Calculated properties

Task: estimate the r²SCAN+rVV10 result for an ultrathin sheet of Mn$_{2}$Ga$_{2}$Se$_{5}$ (remark: not the ground state).
Answer: density of states within about 0.2 eV of the Fermi energy 0.053 states/eV per atom and largest local magnetic moment (spin contribution) 4.524 μB

Task: estimate the HSE06 with spin–orbit coupling result for conduction electrons in Sr$_{2}$Nb$_{2}$O$_{7}$ (strontium pyroniobate) [C2/m].
Answer: thermoelectric power (TEP) at 300 K with doping of 1e+18 per cubic centimetre -735 uV/K, thermoelectric power (TEP) at 300 K with doping of 1e+19 per cubic centimetre -537 uV/K, thermoelectric power (TEP) at 300 K with doping of 1e+20 per cubic centimetre -338 uV/K and thermoelectric power (TEP) at 300 K with doping of 1e+21 per cubic centimetre -135 uV/K

Task: estimate the r²SCAN+rVV10 result for rock-salt lanthanum monoantimonide.
Answer: electronic DOS at the Fermi energy 0.072 per eV per atom

Task: estimate the HSE06 hybrid DFT result for wurtzite-kesterite CZSiS.
Answer: average volume per atom 18.4 Å³/atom
In experiments on Cu2ZnSiS4 (Pmn21), the volume is 18.26 Å³/atom (296 K, diffraction).

Task: estimate the r2SCAN meta-GGA result for SrRhZn3 [P4/nmm].
Answer: ħω_p (intraband, unscreened) 4.23 eV, smallest principal value of unscreened ħω_p 4.05 eV, energy of the lowest plasmon mode 11.74 eV, LSPR quality factor −ε′/ε″ (λ = 633 nm) 0.15, solar absorptance of an opaque sample 43 % and visible transmittance T$_{vis}$ at a film thickness of 10 nm 26 %

Q: What does r²SCAN+rVV10 give for amorphous Hf–Si–O (17.7 at.% Hf, 15.7 at.% Si and 66.7 at.% O) (remark: a learned potential made the glass)?
A: The optical dielectric constant is 3.25 and the zero-frequency dielectric constant is 12.0.

Q: What does r2SCAN meta-GGA give for La$_{3}$RhSn [Pnma]?
A: The width of the hyperbolic energy window is 0.00 eV, the chroma in the L*a*b* color space is 4, the CIE 1976 lightness (L*) is 76, the redness (a*) is 4, the color coordinate b* is 2 and the lowest plasma energy ħω_p over all polarisations is 1.17 eV.

Q: What does r2SCAN meta-GGA give for Sr5YIn6 [Immm] (remark: metallic, and in good metals electrons carry most of the heat)?
A: The B/G is 1.76, the longitudinal speed of sound is 3.41 km/s, the shear-wave speed c$_{s}$ is 1.94 km/s, the average acoustic velocity is 2.16 km/s, the characteristic Debye temperature Θ is 202 K and the minimum lattice thermal conductivity κ$_{min}$ is 0.40 W m-1 K-1.

Task: estimate the r²SCAN shifted to the HSE06 gap result for TlCdO(AsO$_{4}$) [C2/c].
Answer: long-wavelength refractive index 1.97, optical permittivity ε$_{opt}$ 3.87, n(589 nm) 2.03, Δn (long-wavelength limit) 0.096, birefringence at a wavelength of 589 nm 0.102 and lowest photon energy with direct absorption coefficient α$_{dir}$ ≥ 1 μm⁻¹ 3.10 eV

Q: What does r²SCAN shifted to the HSE06 gap give for SrAlSnH [P3m1]?
A: The ordinary-ray index of refraction at a wavelength of 589 nm is 5.18 and the RI at 589 nm (along c) is 3.92.

Q: What does DFT (PBEsol) give for Mn$_{2}$FeSn [F-43m] (remark: doubtful)?
A: The K$_{0}$ is 155 GPa.

Q: What does r²SCAN+rVV10 shifted to the HSE06 gap give for PbSn2I6 [R-3m]?
A: The theoretical energy difference ΔE (absorption onset minus band gap) is 0.28 eV, the lowest photon energy with direct absorption coefficient α$_{dir}$ ≥ 10 μm⁻¹ is 3.24 eV, the linear absorption coefficient (direct transitions, 589 nm) is 0.00 per μm and the ideal solar cell efficiency for a 0.5 μm thick absorber with direct absorption only is 9.1 %.